Crystal; Space group; Theory; Result; expt.
InTa(PO4)2; C2/m; DFT-HSE06; "computed smallest direct gap 3.66 eV; computed fundamental gap including spin–orbit effects 3.54 eV; computed minimum direct band gap with spin-orbit coupling 3.61 eV"; -
Tl4Y7UCl28; P1, #1; DFT-HSE06; "computed smallest direct gap 2.61 eV; computed fundamental gap including spin–orbit effects 2.35 eV"; -
CsGdMgS3; Cmcm, #63; DFT-HSE06; computed smallest direct gap 3.90 eV; -
C8H2Cl5N; P21/m, #11; r2SCAN+rVV10; computed smallest direct gap 2.76 eV; -
C8H5NO8U; C2/c, #15; DFT-HSE06; "computed smallest direct gap 4.24 eV; computed fundamental gap including spin–orbit effects 4.04 eV; computed minimum direct band gap with spin-orbit coupling 4.04 eV"; -
theta-Al2O3; C2/m; DFT-HSE06; "computed smallest direct gap 6.88 eV; computed fundamental gap including spin–orbit effects 6.57 eV"; "band gap = 7.4 eV (θ); Al2O3 (α, R-3c): band gap = 8.8 eV (300 K)"
C5H12CdCl3N; Cc, #9; DFT-HSE06; "computed smallest direct gap 5.65 eV; computed fundamental gap including spin–orbit effects 5.65 eV"; -
CaAg2HgCl6; R3, #146; DFT-HSE06; "computed smallest direct gap 2.89 eV; computed fundamental gap including spin–orbit effects 2.84 eV; computed minimum direct band gap with spin-orbit coupling 2.84 eV"; -
CsNiHfS3; P-1, #2; DFT-HSE06; "computed smallest direct gap 1.57 eV; computed fundamental gap including spin–orbit effects 1.55 eV"; -
V2CoIrSi2; Pm, #6; DFT-HSE06; "computed smallest direct gap 1.22 eV; computed fundamental gap including spin–orbit effects 1.12 eV; computed minimum direct band gap with spin-orbit coupling 1.16 eV"; -
Na3Ca2TaSe6; C2/m, #12; DFT-HSE06; "computed smallest direct gap 1.93 eV; computed fundamental gap including spin–orbit effects 1.53 eV; computed minimum direct band gap with spin-orbit coupling 1.71 eV"; -
ZnMoTeO6; P21212, #18; GW (G₀W₀@r2SCAN); "computed smallest direct gap 4.89 eV; quasiparticle weight at the valence band maximum 0.77; QP weight at the CBM 0.78; computed fundamental gap including spin–orbit effects 4.77 eV; computed minimum direct band gap with spin-orbit coupling 4.86 eV"; -
Ba3MgGe2O8; P-3m1, #164; GW (G₀W₀@r2SCAN); "computed smallest direct gap 6.91 eV; quasiparticle weight at the valence band maximum 0.77; QP weight at the CBM 0.84; computed fundamental gap including spin–orbit effects 6.76 eV; computed minimum direct band gap with spin-orbit coupling 6.87 eV"; -
CuCr2O7·2H2O; P21/c; r2SCAN+rVV10; computed smallest direct gap 1.38 eV; -
Ag2MgGeTe4; Pc, #7; DFT-HSE06; "computed smallest direct gap 1.29 eV; density ρ 5.32 g/cm³; formation energy with respect to competing phases -5 meV per atom"; -
ZnFeP2O7; P-1, #2; r2SCAN+U; computed smallest direct gap 3.43 eV; -
siderite (FeCO3); -; r2SCAN+rVV10; computed smallest direct gap 1.02 eV; -
CuInSnS4; Imma, #74; DFT-HSE06; computed smallest direct gap 1.53 eV; CuInSnS4 (I-4): band gap = 1.4 eV (nanostructure, UV-vis absorption)
1:2 ordered perovskite Ba3CaTa2O9; -; DFT-HSE06; "computed smallest direct gap 5.02 eV; computed fundamental gap including spin–orbit effects 4.78 eV; computed minimum direct band gap with spin-orbit coupling 4.93 eV"; -
LiNiPaSe3; P21/m, #11; DFT-HSE06; "computed smallest direct gap 0.87 eV; computed fundamental gap including spin–orbit effects 0.81 eV; computed minimum direct band gap with spin-orbit coupling 0.85 eV"; -
LiLa4NiO8; Cmmm; DFT-HSE06; computed smallest direct gap 3.64 eV; -
MgFe2SnO6; R3, #146; DFT-HSE06; "computed smallest direct gap 3.82 eV; computed fundamental gap including spin–orbit effects 3.76 eV"; -
Cs2TiBr2F4; I4/mmm; DFT-HSE06; "computed smallest direct gap 4.11 eV; computed fundamental gap including spin–orbit effects 3.99 eV; computed minimum direct band gap with spin-orbit coupling 4.02 eV"; -
Sc2S2IBr; Pmm2, #25; r2SCAN+rVV10; "computed smallest direct gap 2.08 eV; computed fundamental gap including spin–orbit effects 1.91 eV"; -